First-principles data

Formula; Space group; Theory; Volume [Å³ per atom]; observed
rocksalt AgBr; Fm-3m; r²SCAN+D3(BJ); 23.6; volume = 24.04 Å³/atom (diffraction)
rock-salt BaSe; Fm-3m; revTPSS; 36.5; volume = 35.94 Å³/atom (diffraction)